Crystal  Space group  Functional  Result  experimental value
GaRu₅Zr₂B₂  P4/mbm, no. 127  r2SCAN  energy above the hull (EAH) 0.0 meV per atom; cohesive energy 6.49 eV atom⁻¹; density of states at the Fermi energy 0.58 per eV per atom; bare Sommerfeld coefficient 13.7 mJ/(mol K²); volumetric mass density 9.71 g/cc  -
Ga₉Rh₂Sr  P6/mmm, no. 191  r2SCAN  energy above the hull (EAH) 37 meV per atom; cohesive energy 3.64 eV atom⁻¹; density of states at the Fermi energy 0.14 per eV per atom; bare Sommerfeld coefficient 4.0 mJ/(mol K²); volumetric mass density 6.90 g/cc  -
CuFeSe4  P21/c  r2SCAN  energy above the hull (EAH) 52 meV per atom; cohesive energy 3.32 eV atom⁻¹; density of states at the Fermi energy 0.48 per eV per atom; bare Sommerfeld coefficient 6.84 mJ/(mol K²); volumetric mass density 6.26 g/cc  -
LaIr3Al5  Pnma  r2SCAN  energy above the hull (EAH) 6 meV per atom; cohesive energy 5.75 eV atom⁻¹; density of states at the Fermi energy 0.42 per eV per atom; bare Sommerfeld coefficient 8.91 mJ/(mol K²); volumetric mass density 9.31 g/cc; formation energy with SOC -0.930 eV atom⁻¹  -
Sc6FeTe2  P-62m  r2SCAN  energy above the hull (EAH) 0.0 meV per atom; cohesive energy 4.36 eV atom⁻¹; density of states at the Fermi energy 0.85 per eV per atom; bare Sommerfeld coefficient 17.91 mJ/(mol K²); volumetric mass density 4.86 g/cc; formation energy with SOC -0.648 eV atom⁻¹  Sommerfeld coefficient 72.99 mJ/(mol K²) (from 1.9 to 3.5 K, from the heat capacity, on a polycrystal)
Ga₂CuIr₄Mn  P4/mmm, no. 123  r2SCAN  energy above the hull (EAH) 23 meV per atom; cohesive energy 5.51 eV atom⁻¹; density of states at the Fermi energy 0.44 per eV per atom; bare Sommerfeld coefficient 8.24 mJ/(mol K²); volumetric mass density 15.74 g/cc; formation energy with SOC -0.328 eV atom⁻¹  -
Ga₂In₂Y₃  C2/m, no. 12  r2SCAN  energy above the hull (EAH) 52 meV per atom; cohesive energy 3.92 eV atom⁻¹; density of states at the Fermi energy 0.63 per eV per atom; bare Sommerfeld coefficient 10.43 mJ/(mol K²); volumetric mass density 6.04 g/cc  -
CoNdGe₃  I4mm, no. 107  r2SCAN  energy above the hull (EAH) 0.0 meV per atom; density of states at the Fermi energy 0.33 per eV per atom; bare Sommerfeld coefficient 3.95 mJ/(mol K²); volumetric mass density 7.72 g/cc  -
Pd₂MgSr₈  C2/m, no. 12  r2SCAN  energy above the hull (EAH) 81 meV per atom; cohesive energy 2.41 eV atom⁻¹; density of states at the Fermi energy 0.87 per eV per atom; bare Sommerfeld coefficient 22.7 mJ/(mol K²); volumetric mass density 3.52 g/cc  -
ordered LaIr₂In₀.₅Ga₁.₅  P4̄m2, no. 115  r2SCAN  energy above the hull (EAH) 25 meV per atom; cohesive energy 5.48 eV atom⁻¹; density of states at the Fermi energy 0.39 per eV per atom; bare Sommerfeld coefficient 4.65 mJ/(mol K²); volumetric mass density 11.58 g/cc; formation energy with SOC -0.736 eV atom⁻¹  -
Ga₅Cu₃Ca₂  Ibam, no. 72  r2SCAN  energy above the hull (EAH) 14 meV per atom; cohesive energy 3.39 eV atom⁻¹; density of states at the Fermi energy 0.34 per eV per atom; bare Sommerfeld coefficient 8.1 mJ/(mol K²); volumetric mass density 5.78 g/cc  -
Mg2RhSi2  P4/mbm  r2SCAN  energy above the hull (EAH) 34 meV per atom; cohesive energy 4.11 eV atom⁻¹; density of states at the Fermi energy 0.17 per eV per atom; bare Sommerfeld coefficient 2.00 mJ/(mol K²); volumetric mass density 4.28 g/cc  -
AlZnBa  Cmcm, no. 63  r²SCAN+rVV10  energy above the hull (EAH) 52 meV per atom; cohesive energy 2.78 eV atom⁻¹; density of states at the Fermi energy 0.50 per eV per atom; bare Sommerfeld coefficient 3.54 mJ/(mol K²); volumetric mass density 4.14 g/cc  -
LiPdPtGa  I-4m2  r2SCAN  energy above the hull (EAH) 0.0 meV per atom; cohesive energy 4.31 eV atom⁻¹; density of states at the Fermi energy 0.19 per eV per atom; bare Sommerfeld coefficient 1.80 mJ/(mol K²); volumetric mass density 11.6 g/cc; formation energy with SOC -0.741 eV atom⁻¹  -
Ir₂MoGe₃  Pmc2₁, no. 26  r2SCAN  energy above the hull (EAH) 99 meV per atom; cohesive energy 5.46 eV atom⁻¹; density of states at the Fermi energy 0.76 per eV per atom; bare Sommerfeld coefficient 10.68 mJ/(mol K²); volumetric mass density 12.32 g/cc; formation energy with SOC -0.196 eV atom⁻¹  -
Ba3InPu2O9  P-3m1  r2SCAN  energy above the hull (EAH) 25 meV per atom; cohesive energy 5.70 eV atom⁻¹; density of states at the Fermi energy 0.26 per eV per atom; bare Sommerfeld coefficient 9.0 mJ/(mol K²); volumetric mass density 7.98 g/cc; formation energy with SOC -3.039 eV atom⁻¹  -